cristobalite-type BAsO4 by AFQMC on the volume (with the RPA's size correction) → bulk modulus by AFQMC 53.2 GPa, volume by AFQMC 11.39 Å³ per atom, correction by AFQMC to the volume -0.3 % [experiment: bulk modulus = 49 GPa (powder, high-pressure X-ray diffraction), volume = 11.26 Å³/atom (diffraction)]